First-principles data

ZnSnP2O7 (P-1), at 300 K / r²SCAN / κ_L 1.5 W m⁻¹ K⁻¹ / isotopically pure lattice thermal conductivity 1.5 W m⁻¹ K⁻¹ / lattice thermal conductivity including grain-boundary scattering (100 nm grains) 1.2 W m⁻¹ K⁻¹ / phonon thermal diffusivity 0.74 mm²/s / ρc_v 2.00 MJ/(m³ K) / anharmonic linewidth/frequency (heat-capacity-weighted, %) 3.8
sodium hexafluoroscandate (Na3ScF6) (P2_1/c, no. 14) / r2SCAN+rVV10 / incompressibility 52 GPa; vs observed: bulk modulus = 46 GPa (single crystal, high-pressure single-crystal X-ray diffraction)